{"formula": "Ag2GaSn", "sg": "P4/mmm", "xc": "r²SCAN", "mean Bader charge (Ag) [e]": -0.10, "mean Bader charge (Ga) [e]": 0.05, "mean Bader charge (Sn) [e]": 0.14}
{"formula": "V3MoS8", "sg": "Cm", "case": "at 300 K", "xc": "r2SCAN+rVV10", "cubic forces at classical thermal displacements percent of harmonic": 13, "four phonon percent of heat carrying phonons scattering": 3, "tunnelling percent of conductivity": 1}
{"formula": "CaAuSi2", "sg": "P21/m", "xc": "r²SCAN", "plasma frequency [eV]": 3.57, "rms Fermi velocity [×10⁵ m/s]": 6.67, "resistivity times mean free path [×10⁻¹⁶ Ω m²]": 29.0, "lowest plasma frequency [eV]": 2.06, "highest plasma frequency [eV]": 5.00, "resistivity times mean free path along best axis [×10⁻¹⁶ Ω m²]": 15.8}
{"formula": "Zr3NiIr2Ga3", "sg": "P-62m", "xc": "r²SCAN", "elastic constant (C11) [GPa]": 273, "elastic constant (C12) [GPa]": 105, "elastic constant (C13) [GPa]": 149, "elastic constant (C33) [GPa]": 182, "elastic constant (C44) [GPa]": 103}
{"formula": "Bi4V2O11", "sg": "P1", "xc": "r²SCAN", "mean Bader charge (Bi) [e]": 2.01, "mean Bader charge (V) [e]": 2.27, "mean Bader charge (O) [e]": -1.14}
{"formula": "Rb3LaAc2O6", "sg": "C2/m", "xc": "r2SCAN shifted to the HSE06 gap", "refractive index at 589 nm (perpendicular to the ab plane)": 1.82, "refractive index at 589 nm (along a)": 1.90, "refractive index at 589 nm (along b)": 1.90}
{"formula": "Cu(SCN)2", "sg": "P-1", "xc": "r2SCAN+rVV10", "mean on site force constant (Cu) [N/m]": 163, "mean on site force constant (C) [N/m]": 762, "mean on site force constant (N) [N/m]": 656, "mean on site force constant (S) [N/m]": 226}
{"formula": "GdBi2O4I", "sg": "P4/mmm", "xc": "r2SCAN shifted to the HSE06 gap", "refractive index at 589 nm (across c)": 2.63, "refractive index at 589 nm (along c)": 2.49}
{"formula": "Ti6Ge2Si", "sg": "P-62m", "xc": "PET-MAD-S 1.6 (machine-learned potential)", "remark": "without LO-TO splitting", "highest zone-center phonon frequency [cm-1]": 454}
{"formula": "MgZn7S4Se4", "sg": "P3m1", "xc": "r²SCAN", "lattice constant a [Å]": 3.930, "lattice constant c [Å]": 25.79, "density [g/cm³]": 4.457, "mean distance to the nearest neighbour [Å]": 2.377}
{"formula": "MnPt3O6", "sg": "Cmmm", "xc": "r²SCAN", "energy above hull [meV/atom]": 63, "cohesive energy [eV/atom]": 4.67, "density [g/cm³]": 10.72, "formation energy with spin-orbit coupling [eV/atom]": -0.953}
{"formula": "CoGaBrCl4", "sg": "P-1", "xc": "HSE", "sizes of the largest moments within atomic spheres (Co) [μB]": 2.61}
{"formula": "LiHF", "sg": "Fmmm", "xc": "r2SCAN+rVV10", "hole mass (along b) [m_e]": 1.6, "hole mass (along a) [m_e]": 1.6}
{"formula": "GaTeCl", "sg": "Pnma", "xc": "r2SCAN+rVV10", "volume [Å³/atom]": 30.0, "measured": "GaTeCl (Pnnm): volume = 28.80 Å³/atom (diffraction)"}
{"formula": "Ba6PdAg(0001) slab", "sg": "P-31c", "case": "top layer Ag, then 3 Ba", "xc": "r²SCAN", "work function [eV]": 3.05}
{"formula": "BaSrTi2O6(101) slab", "sg": "P4/mmm", "case": "top layer half a layer of SrO, then TiO2, from the bulk band edges", "xc": "r²SCAN", "surface ionization energy [eV]": 5.47}
{"formula": "CoIr2PdSi4", "sg": "Pm", "xc": "SevenNet-l3i5 (machine-learned potential)", "elastic Debye temperature [K]": 291.5}
{"formula": "MoRu3P2", "sg": "Pmc21", "xc": "r²SCAN", "permittivity at 633 nm (ε1)": 9.2, "permittivity at 633 nm (ε2)": 35}
{"formula": "C2H7MnO8P", "sg": "P21/c", "xc": "r2SCAN+U+rVV10", "electron mass within layers [m_e]": 11, "electron density of states mass [m_e]": 8.8, "effective density of conduction states at 300 K [per cm³]": 6.6e+20, "distance to the next conduction band of its spin [eV]": 0.01, "hole mass [m_e]": 21, "hole mass within layers [m_e]": 14}
{"formula": "Ca4AuIn3", "sg": "P4/mmm", "xc": "r²SCAN", "shear modulus [GPa]": 22.0, "Young's modulus [GPa]": 56.3, "Poisson ratio": 0.28, "density [g/cm³]": 5.40, "hydrostatic bulk modulus [GPa]": 41.9, "universal anisotropy index": 2.2}
{"formula": "La2SnS5", "sg": "Pbam", "xc": "r2SCAN + spin-orbit coupling", "remark": "The undoped crystal's own electrons and holes change the coefficient by 10 μV/K or more up to 10¹⁸ per cm³ at 300 K, up to 10¹⁹ at 600 K and up to 10²⁰ at 900 K, and the second set's often at heavier doping and lower temperature too. Those values, of which some even have their sign reversed, hang on the gap, and on giving electrons and holes the same relaxation time. r2SCAN usually makes a gap too narrow. HSE06 gives these bands a gap of 0.60 eV", "undoped carriers of each sign (300 K) [per cm³]": 1.5e+17, "undoped carriers of each sign (600 K) [per cm³]": 3.6e+18, "undoped carriers of each sign (900 K) [per cm³]": 1.5e+19}
{"formula": "FrMgP", "sg": "P4/nmm", "xc": "r2SCAN+rVV10", "volume [Å³/atom]": 30.0}
{"formula": "Zr2Fe3Rh", "sg": "P63/mmc", "xc": "r²SCAN", "states at the Fermi level per eV per atom of its element (Zr 4d)": 0.59, "states at the Fermi level per eV per atom of its element (Fe 3d)": 0.69, "states at the Fermi level per eV per atom of its element (Rh 4d)": 0.56}
{"formula": "La3In5S12", "sg": "Ia-3d", "case": "at 600 K", "xc": "r2SCAN+rVV10", "median free path (heat carriers) [nm]": 56, "median speed (heat carriers) [km/s]": 2.1, "median lifetime (heat carriers) [ps]": 26}
{"formula": "Mg2NF(001) on orthorhombic CsPbBr3(010)", "xc": "r2SCAN+rVV10", "work of separation [J/m²]": 0.653, "shortest distance across [Å]": 2.72, "interface dipole [eV]": -1.21}
{"formula": "RbLiPuCl5", "sg": "C2/c", "xc": "r2SCAN+U", "nearest neighbours (Li–Cl) [Å]": 2.38, "nearest neighbours (Pu–Cl) [Å]": 2.72, "nearest neighbours (Rb–Cl) [Å]": 3.23}
{"formula": "Ag3OF", "sg": "P21/c", "xc": "r2SCAN shifted to the HSE06 gap", "calculated onset above band gap [eV]": 0.24, "onset of direct absorption at 10 per μm [eV]": 1.56, "direct absorption at 589 nm [per μm]": 20, "efficiency of an ideal solar cell 0.5 μm thick by direct absorption [%]": 24.5}
{"formula": "Mn2ScSe3", "sg": "C2/m", "xc": "r²SCAN", "states at the Fermi level per eV per atom of its element (Mn 3d)": 0.21, "states at the Fermi level per eV per atom of its element (Sc 3d)": 0.46, "states at the Fermi level per eV per atom of its element (Se 4p)": 0.028}
{"formula": "Cd2ZnSeTeS", "sg": "Cc", "xc": "GGA-PBEsol", "volume [Å³/atom]": 26.6}
{"formula": "rhombohedral LiNbO3", "sg": "R3c", "xc": "r2SCANh", "formation energy [eV/atom]": -2.81, "measured": "formation enthalpy = -1338 kJ/mol, or -2.774 eV/atom"}
{"formula": "ScRhAu4", "sg": "C2/m", "xc": "GGA-PBEsol", "bulk modulus [GPa]": 173}
{"formula": "La2ZrPt4Ga3", "sg": "P-4m2", "xc": "r²SCAN", "states at Fermi level with spin-orbit coupling [per eV per atom]": 0.68}